Simulation summary

Compound, Symmetry, Case, Method, Result, experimental value
LiSr2CoN2, "P42/mnm, tetragonal", -, r2SCAN, "electrons per atom (filled shells, Co 3d) 7.6; band centre from the valence band top (filled shells, Co 3d) -1.73 eV; electrons per atom (filled shells, N 2p) 4.7; band centre from the valence band top (filled shells, N 2p) -2.50 eV", -
Co3(SeO3)3·H2O, "P-1, triclinic", -, r2SCAN+U, elastic constant (C44) 22.7 GPa; elastic constant (C55) 26.5 GPa; elastic constant (C66) 22.2 GPa; elastic constant (C14) -3.2 GPa; elastic constant (C15) -0.4 GPa; elastic constant (C16) -1.8 GPa, -
Ag2HgGeTeSe3, "Cm, monoclinic", -, r2SCAN+rVV10, transmittance of daylight through a film 10 nm thick 49 %; plasmonic quality −ε1/ε2 at 633 nm 0.00; reflectance at 633 nm 32 %; contrast of the reflectance between polarisations at 633 nm 5 points; redness a* less yellowness b* -3.0, -
Sc2Ir3Ga5, "Cmc21, orthorhombic", -, r2SCAN, states at the Fermi level per eV per atom of its element (Sc 3d) 0.61; states at the Fermi level per eV per atom of its element (Ir 5d) 0.38; states at the Fermi level per eV per atom of its element (Ga 4s) 0.035; states at the Fermi level per eV per atom of its element (Ga 4p) 0.30, -
NaBa4Ge2ON5, "P-1, triclinic", -, r2SCAN, formation energy -0.9 eV/atom, -
Hf2Mo2C3, "C2/m, monoclinic", "(001) surface, 15.6 Å thick layer", r2SCAN, density of states within about 0.2 eV of the Fermi level 0.454 states/eV per atom, -
ZrSSe, "P3m1, trigonal", "(0001) biaxial strain, ε = +2%", r2SCAN+D3(BJ), calculated band gap 1.0 eV, "unstrained ZrSSe (alloy, P-3m1): band gap 1.32 eV (optical absorption)"
CsHBrF, "Pm, monoclinic", -, HSE06, calculated least direct gap 5.63 eV; calculated band gap with spin-orbit coupling 5.54 eV, -